Computed values

Within HSE06+SOC, p-type carriers in Ag2 Cd1 S3 Si1 Te1 in Cm is found to have an absolute Seebeck coefficient S(T = 600 K) at doping level N = 1e+18 cm⁻³ of 659 μV/K, an absolute Seebeck coefficient S(T = 600 K) at doping level N = 1e+19 cm⁻³ of 461 μV/K, an absolute Seebeck coefficient S(T = 600 K) at doping level N = 1e+20 cm⁻³ of 267 μV/K and an absolute Seebeck coefficient S(T = 600 K) at doping level N = 1e+21 cm⁻³ of 94 μV/K.
Within r²SCAN, Cr1 Ru3 in Pmm2 is found to have a per-atom electron population of the occupied Cr(3d) states of 4.9, an occupied Cr 3d band centre relative to E_F of -2.17 eV, a per-atom electron population of the occupied Ru(4d) states of 7.2 and an occupied Ru 4d band centre relative to E_F of -3.05 eV.
Within r²SCAN, In1 Pd4 Pt4 in I4/mmm is found to have a worst-axis ρ_0λ of 8.49 ×10⁻¹⁶ Ω m².
Within GGA-PBEsol, Cs1 P1 Zn1 in P-6m2 is found to have a lowest zone-center optical phonon frequency (negative if imaginary) of 68.09 cm-1.
Within r²SCAN, Cs2K2Au2O in C2/m is found to have an absolute value of the nuclear quadrupole coupling constant of potassium of 7.84 MHz, a K NQR frequency ν_NQR (highest line) of 3.92 MHz, an oxygen electric field gradient (V_zz) of -0.162 ×10²¹ V/m², an absolute value of the nuclear quadrupole coupling constant of oxygen of 0.100 MHz and an O NQR frequency ν_NQR (highest line) of 0.030 MHz.
Al2 Mg1 Se2 Te2 in C2 was studied in r2SCAN and r2SCAN+rVV10, where its refractive index for light polarized at θ = 38° from z and φ = 0° from x equals 2.376, its refractive index for light polarized at θ = 52° from z and φ = 180° from x equals 2.389 and its refractive index for light polarized along the b axis equals 2.394.
Ge2 O6 Sn1 Ti1 in Fm-3m was studied in r²SCAN (remark: doubtful), where its orientationally averaged effective hole mass (harmonic average) equals 1.385 mₑ.
Within r2SCAN+rVV10, Cr3N2 in I4/mmm (no spin) is found to have a volume per atom of 8.7 Å3/atom.
amorphous Fe65P18Sc11C6 was studied in r²SCAN (remark: a learned potential made the glass), where its ρ equals 6.205 g/cc and its ΔE_f equals -0.186 eV atom⁻¹.
The (1 1 -1) surface plane of Cd1 P1 Sb1 Sn1 in Cc (terminated by half a layer of Sb over Sn, Sb and Sn, from the bulk band edges) was studied in HSE, where its valence band maximum below the vacuum level equals 4.53 eV.
Ag1 Ge1 Mg2 Pd1 Sb1 in R3m was studied in r2SCAN+rVV10, where its net magnetic moment μ equals 0.00 μB per atom.
Within r²SCAN, BaPt2P3 in P21/c is found to have an elastic stiffness C46 of 31.0 GPa.
Within DFT-LDA, AgPO3 in C2/m is found to have a volume per atom of 10.6 Å3/atom. In experiments on AgPO3 (P21/c), the volume is 13.11 Å³/atom (diffraction).
Within PBEsol+DMFT at 600 K with a fixed double counting, Fe15 Mo2 Tb2 in R-3m (double counting: fixed, kelvin: 600) (remark: 4f levels left out) is found to have a magnetic-ion share of the DMFT DOS at the gap edge where that share is smaller (0 if gapless or if a wide band sets the gap) of 0.00 %.
Within r²SCAN, Hf1 Ir1 Mn1 Ru1 in F-43m (remark: metallic, and in good metals electrons carry most of the heat) is found to have a ratio of bulk to shear moduli (K/G) of 2.37, a longitudinal sound velocity of 4.82 km/s, a shear wave velocity of 2.50 km/s, a Debye-averaged speed of sound of 2.80 km/s, a θ_D of 334 K and a minimum phonon thermal conductivity of 0.88 W/m·K.
Nd1 Rb2 S4 Tb1 in P2/m was studied in r2SCAN+rVV10, where its ΔE(VB1–VB2) equals 0.00 eV.
Within GGA-PBEsol, As substituting for O (site 5 of 5) in Ba2NiTe4O10Cl2 in P-1 (1 in 20) is found to have a calculated largest gap near E_F of 0.457 eV and a calculated electronic gap between occupied and empty levels of 0.457 eV.
CdZnSe2 in R3m was studied in r2SCAN+rVV10 and r2SCAN, where its max. longitudinal piezo coefficient e equals 0.16 C m⁻², its largest longitudinal piezoelectric modulus d equals 2.8 pC/N, its max. shear d coefficient equals 5.4 pC/N, its magnitude of the hydrostatic piezoelectric coefficient d_h equals 0.4 pC/N, its highest longitudinal piezoelectric coefficient g equals 32.2 mV m/N and its largest squared thickness coupling factor equals 0.3 %.
a Hf₃Ge₂ (100) contact on beryllium sulfide (110) was studied in r2SCAN+rVV10 with HSE06 band edges (remark: this method failed a lab check: a barrier's change between two metals on one substrate), where its n-type Schottky barrier height equals 1.28 eV and its p-type Schottky barrier height equals 2.80 eV.
Within HSE06+SOC, the germanium/Al₀.₆₈₇₅Ga₀.₃₁₂₅As₀.₆₈₇₅P₀.₃₁₂₅ interface, (110) orientation, at the in-plane lattice constant of Ge is found to have a VBO (first layer relative to the second layer) of 1.158 eV, a calculated E_g(first layer) of 0.716 eV and a calculated E_g(second layer) of 1.962 eV.
HfZrZn2Cu2Al2 in P-4m2 was studied in PET-OMAD-S (machine-learned potential), where its lowest zone-center optical phonon frequency (negative if imaginary) equals 34.71 cm-1.
Within r²SCAN, Cr1 Mn2 N1 Sb1 in P4/mmm is found to have a volume per atom of 14.5 Å3/atom.
Within optB86b-vdW, I6 Pb5 S2 in C2/m is found to have an E_form of -0.61 eV atom⁻¹.
scheelite-type HfSiO4 in I41/a was studied in r²SCAN, where its elastic stiffness C16 equals 30.6 GPa.